Computed values

| Compound | Symmetry | Theory | Remark | Result | experiment |
|---|---|---|---|---|---|
| orthorhombic MnTcO₄ | Cmmm | r2SCAN | the magnetic order is undecided | largest local moment 2.42 μB; μ_0M_s 0.10 T; absolute spin polarisation at the Fermi level 35 % | - |
| rhombohedral NbFe | R-3m | r2SCAN | - | largest local moment 2.73 μB; μ_0M_s 0.00 T; absolute spin polarisation at the Fermi level 0.00 %; magnetic energy difference ΔE = E_other − E_FM (lowest-energy other order) -39 meV per magnetic atom | - |
| Ruddlesden-Popper Ca₃Ru₂O₇ | - | r2SCAN | the magnetic order is undecided | largest local moment 1.13 μB; μ_0M_s 0.32 T; absolute spin polarisation at the Fermi level 100 %; magnetic energy difference ΔE = E_other − E_FM (lowest-energy other order) 0.0 meV per magnetic atom | ordered moment 1.73 μB (bilayered Ruddlesden-Popper n=2, field-induced ferromagnetic state, single crystal, for Ru, magnetisation) |
| Mn2FeGe | Cmcm | r2SCAN | - | largest local moment 3.18 μB; μ_0M_s 1.92 T; absolute spin polarisation at the Fermi level 14 %; magnetic energy difference ΔE = E_other − E_FM (lowest-energy other order) 18.2 meV per magnetic atom | - |
| tetragonal Ba₂La₂Cu₂Ti₂O₁₁ | P4/mmm | r2SCAN | - | largest local moment 0.50 μB; μ_0M_s 0.00 T | - |
| orthorhombic YNiO₃ | - | r2SCAN | - | largest local moment 0.94 μB; μ_0M_s 0.22 T; absolute spin polarisation at the Fermi level 100 %; magnetic energy difference ΔE = E_other − E_FM (lowest-energy other order) 43 meV per magnetic atom | YNiO3 (monoclinic perovskite, P21/c): ordered moment 0.7 μB (for Ni, Ni4+ site of charge-disproportionated structure) |
| monoclinic LiCo₂Rh | C2/m | r2SCAN | - | largest local moment 2.10 μB; μ_0M_s 1.02 T; absolute spin polarisation at the Fermi level 54 %; magnetic energy difference ΔE = E_other − E_FM (lowest-energy other order) 39 meV per magnetic atom | - |
| NiCO3 | R-3c | B3LYP | - | largest local moment 1.72 μB; μ_0M_s 0.00 T; magnetic energy difference ΔE = E_other − E_FM (lowest-energy other order) -5 meV per magnetic atom | ordered moment 1.9 μB (for Ni, at 4.5 K, by neutron diffraction, on a powder) |
| MgBeMn2Ga4Mo3O16 | P3m1 | HSE06 | - | largest local moment 4.15 μB; μ_0M_s 0.00 T; magnetic energy difference ΔE = E_other − E_FM (lowest-energy other order) -9 meV per magnetic atom | - |
| tetragonal HfFe₄As₂ | P4₂/mnm | r2SCAN | - | largest local moment 2.59 μB; μ_0M_s 1.16 T; absolute spin polarisation at the Fermi level 58 %; magnetic energy difference ΔE = E_other − E_FM (lowest-energy other order) 57.1 meV per magnetic atom | - |
| Cr2SiO5 | P-1 | r2SCAN | - | largest local moment 2.39 μB; μ_0M_s 0.00 T; magnetic energy difference ΔE = E_other − E_FM (lowest-energy other order) -53 meV per magnetic atom | - |
| triclinic VS₂Cl₂ | P-1 | r²SCAN+D4 | - | largest local moment 1.11 μB; μ_0M_s 0.00 T; magnetic energy difference ΔE = E_other − E_FM (lowest-energy other order) -38 meV per magnetic atom | - |
| rutile-type MnF₂ | - | HSE06 | - | largest local moment 4.28 μB; μ_0M_s 0.00 T; magnetic energy difference ΔE = E_other − E_FM (lowest-energy other order) -22 meV per magnetic atom | ordered moment 5 μB (rutile, for Mn) |
| Zr6MnRu3Ga2O2 | R-3m | PBEsol | - | largest local moment 1.75 μB; μ_0M_s 0.07 T; absolute spin polarisation at the Fermi level 13 %; magnetic energy difference ΔE = E_other − E_FM (lowest-energy other order) 9 meV per magnetic atom | - |
| triclinic V₂Si₄O₁₁ | P-1 | r²SCAN+U | the magnetic order is undecided | largest local moment 1.46 μB; μ_0M_s 0.00 T; magnetic energy difference ΔE = E_other − E_FM (lowest-energy other order) 0.0 meV per magnetic atom | - |
| orthorhombic Fe₂AlCrO₆ | Pna2₁ | r²SCAN+U | - | largest local moment 3.85 μB; μ_0M_s 0.00 T; magnetic energy difference ΔE = E_other − E_FM (lowest-energy other order) -144 meV per magnetic atom | - |